Simulation summary

crystal, symmetry, system, lab value, theory, volume [Å³ per atom]
Pd₂Pt₃Cu₄, C2/m, -, -, r2SCAN, 13.6
MgWAg2, P4/nmm, -, -, r2SCAN, 17.2
CsIn₂CrF₆, Pnnm, -, -, r2SCAN+U, 19.9
ordered Ta₀.₂₅Nb₀.₇₅Te₂, P6̄m2, -, -, r2SCAN+rVV10, 27.5
In₂Al₂NP₃, C2, -, -, vdW-DF3-opt2, 20.0
HfZrCS, P6̄m2, -, -, r2SCAN, 15.2
YPdZn, Cmcm, -, -, r2SCAN, 19.4
V₂Ag₅Au₃, Amm2, -, -, r2SCAN, 17.0
Li₂Pt₃B, P4₃32, -, volume 12.84 Å³/atom (diffraction), r2SCANh, 12.9
Pd3Zn, Pm-3m, -, -, PET-MAD-S 1.6 (machine-learned potential), 14.4
DyFeTeO₆, P3̄1c, -, -, r2SCAN+U, 12.4
CaAcAl3O7, P21, -, -, r2SCAN, 13.5
Ni₃In₂Se₂, R3̄m, at 16 GPa, -, r2SCAN, 15.0
Cs2AuO2, I4/mmm, -, -, r2SCAN+rVV10, 26.7
K₂ZnCoF₆, Fm3̄m, -, -, r2SCAN+U, 13.3
TaVIr₆Al₄, I4/mmm, -, -, AM05, 13.7